Simulation summary

With DFT-r2SCAN, we obtain for Ti8GeSi7 (P-1) a bulk modulus K of 152 GPa. With HSE06 + SOC, we obtain for electrons in Na2SrP4O12 (P4/nbm) a Seebeck coefficient S at T = 300 K and doping concentration 1e+18 cm⁻³ of -404 μV K⁻¹, a Seebeck coefficient S at T = 300 K and doping concentration 1e+19 cm⁻³ of -214 μV K⁻¹ and a Seebeck coefficient S at T = 300 K and doping concentration 1e+20 cm⁻³ of -68 μV K⁻¹. With DFT-PBEsol, we obtain for Ca4RuN4 (P-1) a formation energy of -0.7 eV per atom. Calculations on In2AlBAs4 (Amm2) (at 4 GPa) with DFT-PBEsol yield a min. optical phonon freq. at Γ (imag. as negative) of 34.85 cm^-1. With DFT-HSE06, we obtain for C10H15NO (P21) a computed direct gap Eg^dir of 5.87 eV and a computed energy gap including spin-orbit interaction of 5.84 eV. With r2SCAN+rVV10, we obtain for C13H7F4N (P21) an EFG Vzz (N) of -9.30 ×10²¹ V/m², a ηQ(N) of 0.16, a magnitude of e²qQ/h at the N site of 4.60 MHz and a highest ν_NQR(N) of 3.63 MHz. With optB88-vdW, we obtain for ZrTa2AsP2 (Amm2) an electronic density of states near the Fermi level (within about 0.2 eV) of 0.756 states/eV per atom. With DFT-r2SCAN, we obtain for CaPuO8Se2 (P-1) a Nv at 300 K of 2.5e+20 cm^-3, a separation of the two highest valence bands in the VBM spin channel of 0.02 eV and an E_VBM − E_VBM(opposite spin) of 0.04 eV. Calculations on AgNbHf (P4/nmm) with DFT-r2SCAN yield a N_5d(EF) of Hf in states/(eV·Hf atom) of 0.84, a N_4d(EF) of Nb in states/(eV·Nb atom) of 0.99 and a N_4d(EF) of Ag in states/(eV·Ag atom) of 0.044. Calculations on Al2Ru5W2Ti (P4/mmm) with r2SCAN+SOC yield a V/N of 14 Å³/atom. Calculations on Pt6CoHf (P4/mmm) with DFT-r2SCAN yield a dNN(Pt–Pt) of 2.76 Å, a distance between the nearest cobalt and platinum atoms of 2.77 Å and a distance between the nearest hafnium and platinum atoms of 2.80 Å. Calculations on La substituting for Y in YCuSi (P63/mmc) (1 in 8) with MS1 yield an electronic density of states near the Fermi level (within about 0.4 eV) of 0.445 states/eV per atom. With DFT-r2SCAN, we obtain for SnAlSc4N2 (P-6m2) an EFG Vzz (Al) of -5.54 ×10²¹ V/m², a ηQ(Al) of 0.00, a magnitude of e²qQ/h at the Al site of 19.6 MHz, a highest ν_NQR(Al) of 5.89 MHz, an EFG Vzz (Sn) of -32.9 ×10²¹ V/m² and a ηQ(Sn) of 0.00. With r2SCAN+rVV10, we obtain for a Bi2Se3O10(11-1)/MgF2(100) stack a work of interfacial separation of 0.597 J/m², a minimum distance across the interface d_min of 2.10 Å and an interface dipole of -0.790 eV. With DFT-r2SCAN, we obtain for BiLiF6 (R-3) a K/G of 1.06, a longitudinal acoustic velocity of 2.95 km s⁻¹, a transverse wave speed cT of 1.91 km s⁻¹, a Debye sound velocity vD of 2.09 km s⁻¹, a Debye temp. of 264 K and a minimum phonon thermal conductivity of 0.67 W/(m·K). With PBEsol+D3, we obtain for C22H12S2 (P2_1) (shear strain of +4.5% between the [010] and [100] directions) (remark: doubtful: the cells may differ in a second way, such as a distortion that only some of them made, so their differences needn't come from the stated change) an average electron effective mass of 2.05 mₑ. Calculations on CrAl3Mg2S8 (R-3m) (T = 300 K) with DFT-r2SCAN yield a median phonon mean free path for heat conduction of 86 nm, a median speed of heat-carrying phonons of 3.9 km s⁻¹ and a median heat-carrier lifetime of 17 ps. With r2SCAN+D3(BJ), we obtain for SnSSe (P2/m) a computed E_gap of 1.1 eV. As measured, SnSSe (alloy, P-3m1) has a band gap of 1.59 eV (nanostructure, diffuse reflectance). Calculations on WThB4 (Cmmm) with DFT-r2SCAN yield a mean Bader charge on thorium atoms of 1.86 e, a mean Bader charge on tungsten atoms of 0.72 e and a mean Bader charge on boron atoms of -0.64 e. Calculations on RuCsO3 (R-3m) (with the lattice vectors of RbRuO3) with DFT-PBEsol (remark: doubtful: the average over energy may be far from the value at the Fermi level itself, and can even change the other way) yield an electronic density of states near the Fermi level (within about 0.2 eV) of 0.441 states/eV per atom. Calculations on B8 MgTe (under biaxial strain of +1.5% in the (0001) plane, other dimensions fixed) with r2SCAN+D3(BJ)-ATM yield an E_strain of 4.486 meV/atom and an average in-plane stress (σxx + σyy)/2 (tensile > 0) of 1.791 GPa. With DFT-r2SCAN, we obtain for CdBaGe (P6_3/mmc) a R at λ = 450 nm of 38 %, a R at λ = 550 nm of 44 %, a R at λ = 633 nm of 50 % and a R at λ = 650 nm of 51 %. Calculations on Sr2In2O2Te3 (C2/m) with DFT-HSE06 (remark: without LO-TO splitting) yield an ω_max(Γ) of 522 cm^-1. With r2SCAN+U, we obtain for V2Ni2O7 (Fdd2) a V/N of 13 Å³/atom. In the lab, V2Ni2O7 (P21/c) shows a volume of 11.33 Å³/atom (diffraction).